- monoclinic NiScF5 (space group No. 15): r2SCAN+U second-order elastic constant C11 229 GPa, second-order elastic constant C12 43.9 GPa, second-order elastic constant C13 71.1 GPa, second-order elastic constant C22 196 GPa, second-order elastic constant C23 87.2 GPa, second-order elastic constant C33 156 GPa
- orthorhombic RbEuSiS4 (space group No. 19): r2SCAN+rVV10 occupation n_3p per S atom 4.7, normalized first moment of the occupied S 3p projected density of states about EF -1.89 eV
- monoclinic PdSe6Cl2 (space group No. 14): r2SCAN+rVV10 second-order elastic constant C46 -1.5 GPa
- Ti2Cr2C3 (space group C2/m): r2SCAN net spin moment 0.00 μB per atom
- triclinic BiOF2 (space group No. 2): HSE06+D3 volume per atom 16.5 Å3/atom
- rhombohedral LiAlSe2 (space group No. 160): TASK (remark: doubtful) directional harmonic mean hole mass ⟨1/mh*⟩⁻¹ 0.848 m₀
- tetragonal LaYMgAl (space group No. 99): r2SCAN a-axis length 3.757 Å, lattice constant c 7.784 Å, theoretical density 4.218 g cm⁻³, avg. NN distance rNN 3.211 Å, mean Al–neighbor distance (13 nearest neighbors) 3.413 Å
- wurtzite AlN (space group No. 186), defect pair of a Ti-on-Al substitution and a S-on-N substitution (Ti_Al–S_N): r2SCAN (remark: at or just beyond a band edge in HSE06) (−1/0) defect level above the top of the valence band 5.12 eV
- triclinic Co3(SeO3)3·H2O (space group No. 2): r2SCAN+U bulk-to-shear modulus ratio 1.80, longitudinal wave speed cL 4.15 km/s, shear wave velocity 2.34 km/s, mean sound speed 2.60 km/s, Debye temperature 331 K, minimum lattice thermal conductivity 0.90 W/m·K
- amorphous Ta92Nb8 oxide: r2SCAN+rVV10 (remark: a learned potential made the glass; this method failed its lab check; its conductivities tend to be low) Allen–Feldman thermal conductivity κAF at 300 K 0.651 W/m·K, thermal diffusivity (300 K) 0.306 mm²/s
- Ba2MnTeO6 (space group Fm-3m): r2SCAN+U largest magnetic moment from the spin density integrated over an atomic sphere 4.22 Bohr magnetons; vs expt.: ordered moment 4.34 μB (for Mn, 2.1 K, neutron powder diffraction)
- orthorhombic Zr2Co2Ga (space group No. 71): r2SCAN occupation n_4p per Ga atom 2.6, normalized first moment of the occupied Ga 4p projected density of states about EF -2.96 eV
- Al4BPAs4 (space group Imm2), on the lattice of Ga4BPAs4: GW (G0W0 from r2SCAN) theoretical VBM–CBM gap 1.50 eV
- beta-Si3N4 (space group P63/m), Pt on Si's site: DD-RSH-CAM emission FWHM at 300 K for hole capture in charge state -2 0.64 eV
- CdPo (space group F-43m): HSE06+D3 theoretical smallest valence-to-conduction band separation at the same k-point 0.27 eV, theoretical band gap with SOC 0.00 eV, theoretical density 7.34 g cm⁻³, decomposition energy ΔEd (compound minus competing phases) -139 meV/atom; vs expt.: density 7.2 g/cm³ (sphalerite)
- triclinic Sr4CoIr3O12 (space group No. 2): HSE06 theoretical VBM–CBM gap 0.68 eV
- orthorhombic Sc3RhIn2 (space group No. 65): r2SCAN imaginary part of the interband dielectric function at 3 eV 16, imaginary part of the interband dielectric function at 5 eV 9.6
- rhombohedral PbCd(SeO4)2 (space group No. 148): r2SCAN shifted to the HSE06 gap RI (long-wavelength limit) 1.92, ε∞ 3.67, n(589 nm) 1.95, static electronic birefringence 0.034, birefringence Δn at 589 nm 0.037, constringence 38
- monoclinic Ga2O3, Co-on-Ga substitution (Co_Ga), site 4i at 0.34 0 0.19: HSE06 (remark: further charges may be stable) 0–0 transition energy for electron capture starting from charge state +1 3.37 eV, reorganization energy for electron capture by the q = +1 defect 0.70 eV, mean phonon energy ħω for electron capture at q = +1 81 meV, lower bound to the Huang-Rhys S factor for electron capture at a centre in charge state +1 8.7, classical barrier for electron capture by multiphonon emission at a center of charge +1 2.54 eV, PL peak position for radiative electron capture by the +1 charge state 2.67 eV
- NiHI3 (space group P-1): r2SCAN+U+rVV10 NN H–I separation 1.67 Å, NN Ni–I separation 2.73 Å
- monoclinic YScSe3 (space group No. 5): r2SCAN+rVV10 bulk-to-shear modulus ratio 1.49, longitudinal wave speed cL 4.49 km/s, shear wave velocity 2.68 km/s, mean sound speed 2.96 km/s, Debye temperature 298 K, minimum lattice thermal conductivity 0.63 W/m·K
- Y2Pd8As (space group P4/mmm): r2SCAN imaginary part of the interband dielectric function at 0.5 eV 20, imaginary part of the interband dielectric function at 0.75 eV 25, imaginary part of the interband dielectric function at 1 eV 16, imaginary part of the interband dielectric function at 1.25 eV 23, imaginary part of the interband dielectric function at 1.5 eV 28, imaginary part of the interband dielectric function at 2 eV 25
- 36H-SiC (space group P3m1), +1.5% uniaxial strain along [0001]: EDIP (force field) volume per atom 10.5 Å3/atom; vs expt.: unstrained SiC (P3m1): volume 10.33 Å³/atom (diffraction)
- tetragonal CuAuCdO (space group No. 129): r2SCAN theoretical density 11.62 g cm⁻³, decomposition energy ΔEd (compound minus competing phases) 20 meV/atom, cohesive energy Ec 3.44 eV atom⁻¹, DOS at EF 0.15 per eV per atom
- tetragonal MgPbSe2 (space group No. 122): LDA theoretical VBM–CBM gap 0.96 eV
- orthorhombic Sc3InS (space group No. 62): r2SCAN+rVV10 (remark: the magnetic order is undecided) net spin moment 0.15 μB per atom
- monoclinic BaMgMnF7 (space group No. 14): r2SCAN+U conduction-band density-of-states effective mass 7.1 m₀, effective density of states at the conduction band edge at 300 K 4.7e+20 cm^-3, energy separation to the next conduction band of the same spin 0.00 eV, separation between Ec↑ and Ec↓ 2.19 eV, hole effective mass mh* 13 m₀, hole density-of-states effective mass 9.5 m₀
- La4Ni2Rh (space group Fdd2): r2SCAN occupation n_5d per La atom 2.2, normalized first moment of the occupied La 5d projected density of states about EF -2.03 eV, occupation n_4f per La atom 0.2, normalized first moment of the occupied La 4f projected density of states about EF -1.77 eV, occupation n_3d per Ni atom 8.9, normalized first moment of the occupied Ni 3d projected density of states about EF -1.96 eV
- NdB3O6 (space group C2/c): r2SCAN incompressibility 136 GPa
- YbMo2Al4 (space group I4/mmm): r2SCAN orbital-resolved DOS at EF for Yb 5d (eV⁻¹ per Yb atom) 0.31, orbital-resolved DOS at EF for Yb 4f (eV⁻¹ per Yb atom) 3.39, orbital-resolved DOS at EF for Mo 4d (eV⁻¹ per Mo atom) 1.16, orbital-resolved DOS at EF for Al 3p (eV⁻¹ per Al atom) 0.15
- tetragonal Ni3Ga2Al (space group No. 123): HSE06 electronic density of states near the Fermi level (within about 0.2 eV) 0.299 states/eV per atom
- hexagonal Y3Mg3PdPtCu (space group No. 174): r2SCAN DOS at the Fermi level 0.77 per eV per atom